First-principles data

HSE06 hybrid DFT run on Sr5GeSb2 [Pnma, no. 62] finished: theoretical minimum direct band gap = 0.86 eV, theoretical band gap including spin-orbit coupling = 0.81 eV, theoretical minimum direct band gap with spin-orbit coupling = 0.81 eV
HSE06 hybrid DFT run on FrNiO2 [C2/m, no. 12] finished: theoretical minimum direct band gap = 3.07 eV, theoretical band gap including spin-orbit coupling = 3.06 eV
r2SCAN meta-GGA run on Li3Nd3W2O12 [Ia-3d] (remark: 4f levels left out) finished: theoretical minimum direct band gap = 3.76 eV, theoretical band gap including spin-orbit coupling = 3.68 eV, theoretical minimum direct band gap with spin-orbit coupling = 3.70 eV
GW (G0W0 from r2SCAN) run on In6WO12 [R-3, no. 148] finished: theoretical minimum direct band gap = 3.92 eV, VBM quasiparticle weight Z = 0.74, quasiparticle residue at the bottom of the conduction band = 0.83, theoretical band gap including spin-orbit coupling = 3.76 eV, theoretical minimum direct band gap with spin-orbit coupling = 3.92 eV
HSE06 hybrid DFT run on Na2GeTeS4 [I-4] finished: theoretical minimum direct band gap = 2.72 eV, theoretical band gap including spin-orbit coupling = 2.58 eV, theoretical minimum direct band gap with spin-orbit coupling = 2.64 eV
r2SCAN meta-GGA run on silver(I) carbonate [P31c, no. 159] finished: theoretical minimum direct band gap = 1.16 eV
r2SCAN+U+rVV10 run on Co(H2PO4)2·2H2O [P21/c] finished: theoretical minimum direct band gap = 3.97 eV
HSE06 hybrid DFT run on SrP7 [P2_1/c, no. 14] finished: theoretical minimum direct band gap = 1.96 eV, theoretical band gap including spin-orbit coupling = 1.69 eV
HSE06 hybrid DFT run on K3ReClF6 [P4/mbm, no. 127] finished: theoretical minimum direct band gap = 5.35 eV
HSE06 hybrid DFT run on Zn(NH3)2(NH2)Br [P21/c] finished: theoretical minimum direct band gap = 5.16 eV, theoretical band gap including spin-orbit coupling = 5.13 eV
HSE06 hybrid DFT run on RbCdB3O6 [C2/c, no. 15] finished: theoretical minimum direct band gap = 5.58 eV, theoretical band gap including spin-orbit coupling = 5.51 eV
r2SCAN+rVV10 run on PoI2Br6 [C2/c] finished: theoretical minimum direct band gap = 1.63 eV, theoretical band gap including spin-orbit coupling = 0.68 eV
HSE06 hybrid DFT run on Mg3ZnO4 [Pmmm, no. 47] finished: theoretical minimum direct band gap = 5.41 eV, theoretical band gap including spin-orbit coupling = 4.88 eV
HSE06 hybrid DFT run on BaMnFeP2 [I-4m2, no. 119] finished: theoretical minimum direct band gap = 0.60 eV
HSE06 hybrid DFT run on CdSnSBr2 [Cmcm, no. 63] finished: theoretical minimum direct band gap = 3.08 eV, theoretical band gap including spin-orbit coupling = 2.96 eV, theoretical minimum direct band gap with spin-orbit coupling = 3.06 eV; vs experimental value: CdSnSBr2 (orthorhombic): band gap 2.72 eV
B3LYP run on Pb7Bi4Se13 [C2/m, no. 12] (remark: it relaxed far from the starting structure) finished: theoretical minimum direct band gap = 1.61 eV; vs experimental value: band gap 0.23 eV (diffuse reflectance)
HSE06 hybrid DFT run on monoclinic zirconium dioxide finished: theoretical minimum direct band gap = 5.26 eV, theoretical band gap including spin-orbit coupling = 5.21 eV; vs experimental value: smallest direct gap 5.3 eV (monoclinic, electron energy loss spectroscopy), band gap 5.5 eV
HSE06 hybrid DFT run on silver tetrathiophosphate [Pmn2_1, no. 31] finished: theoretical minimum direct band gap = 2.25 eV; vs experimental value: band gap 2.43 eV (powder, diffuse reflectance)
HSE06 hybrid DFT run on Te2O3F2 [P-1, no. 2] finished: theoretical minimum direct band gap = 4.81 eV, theoretical band gap including spin-orbit coupling = 4.59 eV, theoretical minimum direct band gap with spin-orbit coupling = 4.73 eV
HSE06 hybrid DFT run on K3InAs2 [Ibam, no. 72] finished: theoretical minimum direct band gap = 1.30 eV, theoretical band gap including spin-orbit coupling = 1.23 eV
HSE06, corrected for spin-orbit coupling run on HgSb4S8 [C2/c] finished: theoretical minimum direct band gap = 2.47 eV
HSE06 hybrid DFT run on Bi2CoIrSe2 [P2_12_12_1, no. 19] finished: theoretical minimum direct band gap = 0.99 eV
HSE06 hybrid DFT run on NiTiB6N6F6 [P-3, no. 147] finished: theoretical minimum direct band gap = 1.73 eV
HSE06 hybrid DFT run on Mn4B2S6O25 [P-3] finished: theoretical minimum direct band gap = 6.62 eV